The first ionisation energy of technetium (Tc) is 7.12 eV.

The measured first ionisation energy of ruthenium (Ru) is 7.36 eV.

In the gas phase, rhodium (Rh) has a first ionisation energy of 7.46 eV as a free atom.

What is the first ionisation energy of palladium (Pd)? It is 8.34 eV.

Silver (Ag)'s first ionisation energy is 7.58 eV.

Cadmium (Cd) has a first ionisation energy of 8.99 eV.